Compound; Space group; Case; experiment; Theory; Remark; Result
EuYGe2O7; C2; -; -; DFT (r2SCAN); -; "average atomic basin volume of europium from Bader analysis 16.1 Å3; average atomic basin volume of yttrium from Bader analysis 13.1 Å3; average atomic basin volume of germanium from Bader analysis 7.7 Å3; average atomic basin volume of oxygen from Bader analysis 16.2 Å3"
orthorhombic RhHf; Cmcm, no. 63; -; RhHf (Pm-3m): volume 16.80 Å³/atom (diffraction); PET-OMat-S (machine-learned potential); -; mean atomic volume 17.8 Å3/atom
rhombohedral InRh4Sc3; R-3m, no. 166; -; -; DFT (r2SCAN); -; "unscreened plasma frequency 2.1 eV; root-mean-square Fermi velocity 0.39 ×10⁶ m/s; total density of states at E_F (spin up + spin down) 0.18 per eV per atom; electron-phonon coupling strength 0.07; transport electron-phonon coupling constant 0.07; phonon energy ħω where cumulative λ_tr(ω) reaches λ_tr/2 18 meV"
Nb2RuAl3; P63/mmc; -; -; DFT (r2SCAN); -; "elastic stiffness constant C11 299 GPa; elastic stiffness constant C12 103 GPa; elastic stiffness constant C13 129 GPa; elastic stiffness constant C33 288 GPa; elastic stiffness constant C44 113 GPa"
monoclinic CeBaI4; C2/c, no. 15; -; -; r2SCAN+U; -; "elastic stiffness constant C44 12.4 GPa; elastic stiffness constant C55 11.3 GPa; elastic stiffness constant C66 5.3 GPa; elastic stiffness constant C15 3.2 GPa; elastic stiffness constant C25 2.1 GPa; elastic stiffness constant C35 -0.2 GPa"
tetragonal scandium tellurate (Sc2TeO6); P4_2/mnm, no. 136; vacancy on the Sc sublattice; -; r2SCAN with HSE06 band edges; further charges may be stable; "zero-phonon energy for electron capture at a centre of charge -2 2.91 eV; reorganization energy for electron capture by the q = -2 defect 1.24 eV; average phonon energy ⟨ħω⟩ for electron trapping at a defect of charge -2 60 meV; Huang–Rhys factor (lower bound) for electron capture in the -2 charge state 20.6; classical energy barrier to non-radiative electron capture by the defect in charge state -2 0.57 eV; peak emission energy E_em for electron capture at charge -2 (if radiative) 1.68 eV"
tetragonal Pt5Ba2Si; I4mm, no. 107; -; -; DFT (r2SCAN); -; "bare Drude plasma energy 4.21 eV; unscreened plasma energy (minimum over polarisation directions) 2.21 eV; position of the lowest plasmon resonance 20.08 eV; opaque-surface solar absorptance α_sol 47 %; fraction of daylight transmitted by a 10-nm-thick film 26 %; spectral width of the hyperbolic regime 0.10 eV"
monoclinic CaSrRb2Br6; P2_1/c, no. 14; -; -; r2SCAN+rVV10; -; "formation energy relative to the convex hull 19 meV atom⁻¹; E_coh per atom 3.70 eV/atom; mass density 3.61 g/cm^3"
monoclinic Mo2Sc4Ge3C3; C2/c, no. 15; -; -; DFT (r2SCAN); -; formation energy per atom -0.68 eV/atom
P42/mnm ZnF2(101) on C2/c Nb2O5(100); -; -; -; r2SCAN+rVV10 with HSE06 band edges; -; "hole barrier from ZnF2 into Nb2O5 -0.998 eV; electron barrier from Nb2O5 into ZnF2 1.05 eV"
hexagonal Zn2Sc; P6_3/mmc, no. 194; -; -; DFT (r2SCAN); -; resistivity ρ at 300 K 49.0 μΩ·cm
monoclinic PdSr2As2; C2/m, no. 12; -; -; r2SCAN+rVV10; -; "elastic stiffness constant C11 96.5 GPa; elastic stiffness constant C12 35.7 GPa; elastic stiffness constant C13 42.4 GPa; elastic stiffness constant C22 108 GPa; elastic stiffness constant C23 41.1 GPa; elastic stiffness constant C33 90.0 GPa"
orthorhombic Zr2Hf; Cmcm, no. 63; -; -; DFT (r2SCAN); -; "Fermi-level DOS including spin-orbit effects 0.70 per eV per atom; E_coh (SOC) 5.73 eV/atom"
triclinic Fe6O5F7; P1, no. 1; -; -; r2SCAN+U; -; "elastic stiffness constant C45 -5.5 GPa; elastic stiffness constant C46 -14.4 GPa; elastic stiffness constant C56 26.2 GPa"
orthorhombic InZn2Sc6; Immm, no. 71; -; -; DFT (r2SCAN); -; "mean net atomic charge of Sc from Bader analysis 1.12 e; mean net atomic charge of Zn from Bader analysis -2.12 e; mean net atomic charge of In from Bader analysis -2.49 e"
LaPtSn3; Cmmm; -; -; DFT (r2SCAN); -; "lanthanum electric field gradient (V_zz) -2.62 ×10²¹ V/m²; EFG asymmetry (La) 0.96; magnitude of C_Q(La) 13.1 MHz; La NQR frequency ν_NQR (highest line) 2.52 MHz"
tetragonal carbon diselenide (CSe2); P4_2/mnm, no. 136; at a pressure of 3 GPa; -; GLLB-SC; -; effective mass of electrons 0.69 m₀
monoclinic ScBiBr6; C2, no. 5; -; -; DFT (r2SCAN); -; r2SCAN band gap without spin-orbit coupling 3.35 eV
chalcopyrite magnesium silicon arsenide; I-42d, no. 122; vacancy on the Si sublattice; -; r2SCAN with HSE06 band edges; further charges may be stable; emission bandwidth at room temperature for electron capture by a center of charge +1 0.42 eV
wurtz-kesterite SnZnLi2S4; -; -; SnZnLi2S4 (phase not stated): density 3.173 g/cm³ (calculated from X-ray cell); DFT (r2SCAN); -; "formation energy relative to the convex hull 0.0 meV atom⁻¹; E_coh per atom 3.52 eV/atom; mass density 3.16 g/cm^3; spin-orbit-corrected formation energy per atom -1.051 eV/atom"
tetragonal ordered CdTe0.5S0.5; I-42d, no. 122; -; -; r2SCAN+rVV10 and r2SCAN; -; "longitudinal e_max 0.22 C/m²; maximum d_33 over all directions 5.0 pC/N; maximum shear piezoelectric coefficient d 9.2 pC/N; abs(d_h) 0.0 pC/N; max. longitudinal piezo voltage constant g 55.1 mV m/N; highest thickness coupling coefficient k_t² 0.7 %"
Al2S3; C2/m; (100) surface, 14.9 Å film; bulk Al2S3 (wurtzite): band gap 4.1 eV (298 K); hybrid DFT (HSE06); -; calculated band-gap energy 2.72 eV
rhombohedral NaNiC2O6; R-3, no. 148; -; -; r2SCAN+U; -; "average atomic basin volume of sodium from Bader analysis 8.1 Å3; average atomic basin volume of nickel from Bader analysis 8.3 Å3; average atomic basin volume of carbon from Bader analysis 3.0 Å3; average atomic basin volume of oxygen from Bader analysis 13.4 Å3"
orthorhombic InBa3Sb3; Cmce, no. 64; -; -; r2SCAN+rVV10; -; "m_e* along c 0.42 m₀; effective electron mass in the a direction 0.55 m₀; electron effective mass m_e* along the b direction 0.56 m₀"